First-principles data

| formula | space group | case | functional | remark | result | experimental value |
|---|---|---|---|---|---|---|
| BaMg2In2 intermetallic | I4/mmm | - | MN15-L | - | density of states within about 0.2 eV of the Fermi level 0.537 states/eV per atom | - |
| Br3 La4 S2 | P-3m1 | - | r²SCAN+rVV10 | - | states at the Fermi level 0.52 per eV per atom | - |
| Au2NbAl intermetallic | P4/mmm | - | DFT (r2SCAN) | - | mean interband ε2 from 800 to 2500 nm 22 | - |
| RbTlCl2 (rubidium thallium chloride) | P4/mmm | - | r²SCAN+rVV10 | - | field gradient Vzz (Rb) 0.68 ×10²¹ V/m²; field gradient's asymmetry (Rb) 0.00; quadrupole coupling size (Rb) 2.20 MHz; highest NQR line (Rb) 1.10 MHz; field gradient Vzz (Tl) -0.25 ×10²¹ V/m²; field gradient's asymmetry (Tl) 0.00 | - |
| As1 Ga1 Hf4 N2 | P-6m2 | - | DFT (r2SCAN) | - | unscreened plasma energy of free electrons 3.63 eV; least unscreened plasma energy over polarisations 2.66 eV; lowest plasmon 19.34 eV; sunlight absorbed by an opaque piece 43 %; daylight through a 10 nm film 24 %; width of hyperbolic range 0.00 eV | - |
| Ba1 Ge4 O9 | P321 | - | DFT (r2SCAN) | - | volume 13.3 Å³ per atom | Ba1 Ge4 O9 (P3): volume = 13.17 Å³/atom (diffraction) |
| LiZr2Rh2CuSn2 | R3m | - | r²SCAN+rVV10 | - | bulk modulus 151 GPa | - |
| Ba2PtAu2 intermetallic | Cmcm | - | DFT (r2SCAN) | - | shear modulus 16 GPa; Young's modulus 44 GPa | - |
| CaScInGa intermetallic | P4mm | - | DFT (r2SCAN) | - | field gradient Vzz (Ga) 0.59 ×10²¹ V/m²; field gradient's asymmetry (Ga) 0.00; quadrupole coupling size (Ga) 2.43 MHz; highest NQR line (Ga) 1.22 MHz | - |
| CrRh2Te4 | C2/m | - | DFT-PBEsol | - | resistivity at 300 K 85.0 μΩ cm | resistivity = 1000 μΩ cm (Cr3S4 type, 298 K) |
| HoCu4Au intermetallic | F-43m | - | DFT (r2SCAN) | - | plasma frequency 3.59 eV; rms Fermi velocity 3.64 ×10⁵ m/s; resistivity times mean free path 16.6 ×10⁻¹⁶ Ω m² | - |
| Y2B5 (yttrium boride) | P2_1/c | - | DFT (r2SCAN) | - | bulk modulus 131 GPa | - |
| Ag2 Hg1 S4 Si1 | I-42m | electrons | r²SCAN+SOC | The undoped crystal's own electrons and holes change the coefficient by 10 μV/K or more up to 10¹⁸ per cm³ at 900 K, and the second set's often at heavier doping and lower temperature too. Those values hang on the gap, and on giving electrons and holes the same relaxation time. r2SCAN usually makes a gap too narrow. HSE06 gives these bands a gap of 1.53 eV | Seebeck coefficient at 300 K (doping 1e+18 per cm³) -288 μV/K; Seebeck coefficient at 300 K (doping 1e+19 per cm³) -119 μV/K; Seebeck coefficient at 300 K (doping 1e+20 per cm³) -34 μV/K | - |
| 2H-SiC | P6_3mc | Sn-for-Si substitution, sublattice concentration 1/24 | mBJ | - | median energy of the optical transitions 8.176 eV | - |
| B6 Ba1 F2 O24 Si3 Y6 | P3m1 | holes | HSE06+SOC | The holes are so heavy that they may hop rather than move in bands, which the calculation assumes | Seebeck coefficient at 900 K (doping 1e+18 per cm³) 869 μV/K; Seebeck coefficient at 900 K (doping 1e+19 per cm³) 671 μV/K; Seebeck coefficient at 900 K (doping 1e+20 per cm³) 472 μV/K; Seebeck coefficient at 900 K (doping 1e+21 per cm³) 273 μV/K | - |
| hexagonal GeSb4Te7 | P-3m1 | - | hybrid DFT (HSE06) | - | computed least direct gap 0.25 eV; computed band gap with spin-orbit coupling 0.06 eV | GeSb4Te7 (amorphous): optical gap = 0.5 eV (film, optical transmission) |